DFT results

Crystal; Space group; Case; Functional; Result; observed
Cs₂WO₄; P-3m1, trigonal; -; r2SCAN; enthalpy of formation -2.36 eV per atom; -
CuTh₂AsN₂; P6₃/mmc, hexagonal; temperature: 300; Boltzmann equation in r2SCAN; average κL at 300 K (BTE, r2SCAN) 3.47 W/m·K; -
Ge3SiO8; P21/c; gap: HSE06, wavelength: 589, thickness: 500; r2SCAN with independent particles and HSE06's gap, at long wavelengths; "independent-particle refractive index in the long-wavelength limit 1.87; long-wavelength birefringence in the independent-particle approximation 0.082"; -
WMoSe₄; Pmma, orthorhombic; -; r2SCAN+D4; computed lowest direct bandgap 1.38 eV; WMoSe4 (alloy, P63/mmc): smallest direct gap = 1.56 eV (optical absorption at room temperature)
Sn₄O(PO₄)₂; I-4, tetragonal; -; HSE06; computed lowest direct bandgap 3.46 eV; -
CaNiBi; F-43m; -; r2SCAN; enthalpy of formation -0.42 eV per atom; -
Mg₄GeSiO₈; P3m1, trigonal; +1.6% uniaxial deformation along [0001]; PBEsol; computed minimum vertical band gap 3.790 eV; -
Sr₂Rh₃Pb; R-3m, rhombohedral; -; r2SCAN; total magnetic moment per atom 0.00 μB per atom; -